DFT results

With r²SCAN shifted to the HSE06 gap, we obtain for tetragonal Zn2GeSiAs4 (I-4) a static index of refraction (electronic only) of 3.33, an electronic dielectric constant of 11.1, a refractive index at 589 nm of 4.05, a long-wavelength Δn of 0.031, a Δn(589 nm) of 0.146 and a direct-transition absorption onset at α = 1 × 10⁴ cm⁻¹ of 1.63 eV.
Calculations on monoclinic AlYSe3 (Cm) with r²SCAN+rVV10 shifted to the HSE06 gap yield a static index of refraction (electronic only) of 2.50, an electronic dielectric constant of 6.24, a refractive index at 589 nm of 2.74, a long-wavelength Δn of 0.061, a Δn(589 nm) of 0.106 and a direct-transition absorption onset at α = 1 × 10⁴ cm⁻¹ of 2.27 eV.
With r²SCAN+rVV10 shifted to the HSE06 gap, we obtain for hexagonal Ba7Br2Cl12 (P-6) a static index of refraction (electronic only) of 1.78, an electronic dielectric constant of 3.18, a refractive index at 589 nm of 1.81, a long-wavelength Δn of 0.010, a Δn(589 nm) of 0.010 and an Abbe coefficient of 42.
Calculations on monoclinic C10H22Cl2CuN2 (C2) with r²SCAN+rVV10 shifted to the HSE06 gap yield a static index of refraction (electronic only) of 1.68, an electronic dielectric constant of 2.81, a refractive index at 589 nm of 1.71, a long-wavelength Δn of 0.087, a Δn(589 nm) of 0.113 and an Abbe coefficient of 21.
With r²SCAN shifted to the HSE06 gap, we obtain for orthorhombic TiBi2O5 (Cmcm) a static index of refraction (electronic only) of 2.32, an electronic dielectric constant of 5.37, a refractive index at 589 nm of 2.44, a long-wavelength Δn of 0.169, a Δn(589 nm) of 0.234 and an Abbe coefficient of 13.
With r²SCAN+rVV10 shifted to the HSE06 gap, we obtain for KCuScCl6 (C2) a static index of refraction (electronic only) of 1.74, an electronic dielectric constant of 3.01, a refractive index at 589 nm of 1.77, a long-wavelength Δn of 0.112, a Δn(589 nm) of 0.137 and an Abbe coefficient of 23.
Calculations on monoclinic Cr2BaNaF9 (P21/c) with r²SCAN+U shifted to the HSE06 gap yield a static index of refraction (electronic only) of 1.53, an electronic dielectric constant of 2.35, a refractive index at 589 nm of 1.54, a long-wavelength Δn of 0.004, a Δn(589 nm) of 0.005 and an Abbe coefficient of 69.
With r²SCAN shifted to the HSE06 gap, we obtain for monoclinic Zr3PbO7 (P21/m) a static index of refraction (electronic only) of 2.09, an electronic dielectric constant of 4.35, a refractive index at 589 nm of 2.14, a long-wavelength Δn of 0.020, a Δn(589 nm) of 0.026 and an Abbe coefficient of 29.
Calculations on monoclinic ScY5N6 (C2/m) with r²SCAN shifted to the HSE06 gap yield a static index of refraction (electronic only) of 2.89, an electronic dielectric constant of 8.37, a refractive index at 589 nm of 3.12, a long-wavelength Δn of 0.008, a Δn(589 nm) of 0.064 and a direct-transition absorption onset at α = 1 × 10⁴ cm⁻¹ of 1.58 eV.
Calculations on trigonal MoInZnF6 (P312) with r²SCAN+U shifted to the HSE06 gap yield a static index of refraction (electronic only) of 1.67, an electronic dielectric constant of 2.79, a refractive index at 589 nm of 1.71, a long-wavelength Δn of 0.023, a Δn(589 nm) of 0.030 and an Abbe coefficient of 20.
Calculations on monoclinic ScMnCl5 (C2/c) with r²SCAN+U+rVV10 shifted to the HSE06 gap yield a static index of refraction (electronic only) of 1.80, an electronic dielectric constant of 3.24, a refractive index at 589 nm of 1.84, a long-wavelength Δn of 0.030, a Δn(589 nm) of 0.032 and an Abbe coefficient of 27.
With r²SCAN+rVV10 shifted to the HSE06 gap, we obtain for triclinic C14H16NiO2P2Se4 (P-1) a static index of refraction (electronic only) of 1.92, an electronic dielectric constant of 3.70, a refractive index at 589 nm of 1.98, a long-wavelength Δn of 0.167, a Δn(589 nm) of 0.184 and an Abbe coefficient of 21.
Calculations on Na3I2Br (I4/mmm) with r²SCAN+rVV10 shifted to the HSE06 gap yield a static index of refraction (electronic only) of 1.80, an electronic dielectric constant of 3.24, a refractive index at 589 nm of 1.84, a long-wavelength Δn of 0.002, a Δn(589 nm) of 0.002 and an Abbe coefficient of 28.
Calculations on orthorhombic HfCaF6 (Cmme) with r²SCAN shifted to the HSE06 gap yield a static index of refraction (electronic only) of 1.53, an electronic dielectric constant of 2.34, a refractive index at 589 nm of 1.54, a long-wavelength Δn of 0.019, a Δn(589 nm) of 0.020 and an Abbe coefficient of 97.
With r²SCAN shifted to the HSE06 gap, we obtain for monoclinic UCu2Ra2S5 (C2/m) a static index of refraction (electronic only) of 2.47, an electronic dielectric constant of 6.11, a refractive index at 589 nm of 2.81, a long-wavelength Δn of 0.196, a Δn(589 nm) of 0.562 and a direct-transition absorption onset at α = 1 × 10⁴ cm⁻¹ of 2.04 eV.
With r²SCAN+rVV10 shifted to the HSE06 gap, we obtain for orthorhombic Bi3InBa3 (Cmce) a static index of refraction (electronic only) of 3.46, an electronic dielectric constant of 12.0, a refractive index at 589 nm of 3.80, a long-wavelength Δn of 0.134, a Δn(589 nm) of 0.063 and a direct-transition absorption onset at α = 1 × 10⁴ cm⁻¹ of 0.85 eV.
With r²SCAN+U+rVV10 shifted to the HSE06 gap, we obtain for monoclinic InMnCaBr5 (C2/c) a static index of refraction (electronic only) of 1.89, an electronic dielectric constant of 3.59, a refractive index at 589 nm of 1.95, a long-wavelength Δn of 0.047, a Δn(589 nm) of 0.053 and an Abbe coefficient of 21.
With r²SCAN+rVV10 shifted to the HSE06 gap, we obtain for Sr5As2OSe (Cmc21) a static index of refraction (electronic only) of 2.53, an electronic dielectric constant of 6.38, a refractive index at 589 nm of 2.88, a long-wavelength Δn of 0.053, a Δn(589 nm) of 0.247 and a direct-transition absorption onset at α = 1 × 10⁴ cm⁻¹ of 1.72 eV.
With r²SCAN+rVV10 shifted to the HSE06 gap, we obtain for orthorhombic MgSr3Br8 (C222) a static index of refraction (electronic only) of 1.70, an electronic dielectric constant of 2.88, a refractive index at 589 nm of 1.73, a long-wavelength Δn of 0.018, a Δn(589 nm) of 0.020 and an Abbe coefficient of 36.
Calculations on cubic Cr4MnZnS8 (F-43m) with r²SCAN shifted to the HSE06 gap yield a static index of refraction (electronic only) of 2.78, an electronic dielectric constant of 7.70, a refractive index at 589 nm of 3.09, a direct-transition absorption onset at α = 1 × 10⁴ cm⁻¹ of 2.40 eV, a theoretical offset of the absorption onset above the band gap of 0.55 eV and a direct-transition absorption onset at α = 10 × 10⁴ cm⁻¹ of 2.75 eV.
With r²SCAN shifted to the HSE06 gap, we obtain for X2-YSO (C2/c) a static index of refraction (electronic only) of 1.78, an electronic dielectric constant of 3.15, a refractive index at 589 nm of 1.80, a long-wavelength Δn of 0.023, a Δn(589 nm) of 0.025 and an Abbe coefficient of 57. Measurements on Y2SiO5 (C2/c) find a refractive index of 1.8 (at 420 nm, at emission peak wavelength) and an electronic permittivity of 3.11 (least principal value, infrared generalized ellipsometry).
With r²SCAN+rVV10 shifted to the HSE06 gap, we obtain for monoclinic C6H6Li2O6 (C2/m) a static index of refraction (electronic only) of 1.91, an electronic dielectric constant of 3.66, a refractive index at 589 nm of 2.14, a long-wavelength Δn of 0.355, a Δn(589 nm) of 0.213 and a direct-transition absorption onset at α = 1 × 10⁴ cm⁻¹ of 2.43 eV.
With r²SCAN shifted to the HSE06 gap, we obtain for orthorhombic Ho2CaS4 (Pnma) a static index of refraction (electronic only) of 2.36, an electronic dielectric constant of 5.57, a refractive index at 589 nm of 2.49, a long-wavelength Δn of 0.077, a Δn(589 nm) of 0.096 and a direct-transition absorption onset at α = 1 × 10⁴ cm⁻¹ of 3.22 eV.
Calculations on C16H14N2O2S (P-1) with r²SCAN+rVV10 shifted to the HSE06 gap yield a static index of refraction (electronic only) of 1.83, an electronic dielectric constant of 3.35, a refractive index at 589 nm of 1.89, a long-wavelength Δn of 0.308, a Δn(589 nm) of 0.357 and an Abbe coefficient of 17.